| crystal | symmetry | case | lab value | theory | remark | result |
|---|---|---|---|---|---|---|
| CaFe2As2 | I4/mmm | (103) surface | CaFe2As2 (122-type iron arsenide, I4/mmm): work function = 2.7 eV ((001) face, photoemission spectroscopy) | r²SCAN | - | E_vac − E_F 4.0 eV |
| Bi12TiO20 | I23 | - | - | r²SCAN | - | single-axis rms displacement u_rms (Bi, 298 K) 0.097 Å; single-axis rms displacement u_rms (Ti, 298 K) 0.085 Å; single-axis rms displacement u_rms (O, 298 K) 0.113 Å |
| BaTa2O6 | P-31m | - | - | LDA | without LO-TO splitting | highest optical phonon frequency at Γ 775 cm⁻¹ |
| tetragonal V₂Os₂Al | I4/mmm | - | - | r²SCAN | - | formation energy -0.6 eV/atom |
| tetragonal Zn₂GeP₂Te | I4̄m2 | - | - | r²SCAN+rVV10 | - | net spin moment 0.0 Bohr magnetons per atom |
| orthorhombic inverse perovskite Sr₃SiO | - | - | - | r²SCAN+SOC | The undoped crystal's own electrons and holes change the coefficient by 10 μV/K or more up to 10¹⁸ per cm³ at 600 K and up to 10¹⁹ at 900 K, and the second set's often at heavier doping and lower temperature too. Those values hang on the gap, and on giving electrons and holes the same relaxation time. r2SCAN usually makes a gap too narrow. HSE06 gives these bands a gap of 0.71 eV | undoped Seebeck coefficient α at 300 K (scattering rate ∝ DOS) -431 uV/K; undoped Seebeck coefficient α at 600 K (scattering rate ∝ DOS) -195 uV/K; undoped Seebeck coefficient α at 900 K (scattering rate ∝ DOS) -131 uV/K |
| chalcopyrite BeSnN₂ | - | temperature: 300 | - | Boltzmann equation in r²SCAN+rVV10 | - | isotropically averaged lattice contribution to the thermal conductivity at 300 K (vdW-corrected r2SCAN) 28.2 W/(m K); smallest principal value of the lattice thermal conductivity tensor at 300 K from the Boltzmann transport equation with r²SCAN 26.51 W/(m K); lattice thermal conductivity anisotropy ratio κ_max/κ_min at 300 K (BTE, r2SCAN) 1.10; mean ratio of phonon line width to phonon frequency at 300 K (DFT-BTE, r2SCAN) 0.46 %; coherence fraction κ_C/(κ_P + κ_C) at 300 K from r2SCAN BTE calculations 0.98 % |
| TlCrGeS3 | P21/m | - | - | r²SCAN | - | electric field gradient V_zz at Tl -14.0 ×10²¹ V/m²; η of the EFG at Tl 0.42; electric field gradient V_zz at Cr 0.93 ×10²¹ V/m²; η of the EFG at Cr 0.38; magnitude of the Cr quadrupole coupling constant 3.39 MHz; highest Cr NQR frequency 1.73 MHz |
| tetragonal BiAlRuO₆ | P4₂nm | at 600 K | - | r²SCAN | - | lattice thermal conductivity along the a axis within a single 100 nm grain 3.8 W/(m K); lattice thermal conductivity along the b axis within a single 100 nm grain 3.8 W/(m K); intragrain lattice thermal conductivity along c for a grain size of 100 nm 4.0 W/(m K) |
| trigonal BaTaVO₆ | P3 | - | - | r²SCAN shifted to the HSE06 gap | - | refractive index in the long-wavelength limit 2.06; ion-clamped dielectric constant 4.25; real part of the complex refractive index at 589 nm 2.13; double refraction at long wavelengths 0.183; Δn at 589 nm 0.214; Abbe's number 20 |
| orthorhombic Nd₂Cu₂Cd | Cmmm | - | - | r²SCAN | - | width of the energy range where the principal components of Re ε differ in sign 0.00 eV; mean imaginary part of the interband dielectric function from 800 to 2500 nm 42 |
| monoclinic ordered Mg₀.₂Hg₀.₄Zn₀.₄Te | Cm | neutral V_Zn center (site 2 of 2), 30-atom cell, from the pure elements | - | PET-MAD-S 1.6 (machine-learned potential) | - | E_form 2.1 eV |
| orthorhombic Mg₃MnN₃ | Cmcm | - | - | r²SCAN | has imaginary modes; without LO-TO splitting | highest optical phonon frequency at Γ 828 cm⁻¹ |
| cubic Co₂Si | Fm3̄m | - | Co2Si (Pnma): volume = 10.89 Å³/atom (diffraction) | LDA | - | mean atomic volume 12 Å³ per atom |
| ScAgPtZn | F-43m | - | - | PET-OMat-S (machine-learned potential) | - | bulk modulus B 114 GPa |
| orthorhombic ScRhGa | Pnma | - | - | r²SCAN | - | Ga 4p orbital occupancy per atom 2.4; E_F-referenced center of mass of the occupied Ga 4p partial DOS -2.76 eV |
| amorphous Sc₀.₆Zr₀.₄O₁.₇/silicon interface | - | - | - | r²SCAN with hybrid band edges | a learned potential made the glass; this method failed its lab check | conduction band offset (insulator minus the semiconductor) 1.324 eV; valence band offset (barrier for holes from the semiconductor into the insulator) 3.195 eV |
| monoclinic ordered Si₀.₅Ge₀.₃₇₅Sn₀.₁₂₅ | Cm | -1% biaxial strain in the (001) plane | - | r²SCAN | - | lowest zone-centre optic mode frequency (negative when imaginary) 33.27 cm⁻¹ |
| tetragonal ScNi₂Sb₂ | P4/nmm | - | - | r²SCAN | - | plasma frequency 3.18 eV; root-mean-square Fermi velocity 3.78 ×10⁵ m/s; resistivity–mean free path product (ρλ) 20.2 ×10⁻¹⁶ Ω m²; lowest plasma frequency ω_p 2.97 eV; maximum Drude plasma frequency 3.29 eV; product of resistivity and electron mean free path along the most favourable axis 17.7 ×10⁻¹⁶ Ω m² |
| rhombohedral CsPb₂PuO₆ | R3 | - | - | r²SCAN+U | - | net spin moment 0.0 Bohr magnetons per atom |
| tetragonal SrMg₁₂ | I4/mmm | - | - | r²SCAN | - | mean Bader effective charge Q_B of Sr 1.27 e |
| hexagonal Hf₂Fe₃Ge | P6₃/mmc | - | - | r²SCAN | - | Hf 5d orbital occupancy per atom 3.2; E_F-referenced center of mass of the occupied Hf 5d partial DOS -2.48 eV; Fe 3d orbital occupancy per atom 6.8; E_F-referenced center of mass of the occupied Fe 3d partial DOS -2.44 eV; Ge 4s orbital occupancy per atom 1.3; E_F-referenced center of mass of the occupied Ge 4s partial DOS -9.82 eV |
| LiMg2RuH7 | P63/mmc | Ru on Mg's site | - | r²SCAN with HSE06 band edges | further charges may be stable | trap level E_t − E_v (2-/3-) 3.92 eV; trap depth E_c − E_t (2-/3-) 0.62 eV; trap level E_t − E_v (3-/4-) 4.30 eV; trap depth E_c − E_t (3-/4-) 0.24 eV |
| ZnSbAsO6 | P-31c | (10-12) surface, ending in 2 O over O, from the bulk band edges | - | r²SCAN | - | surface ionization energy 8.4 eV |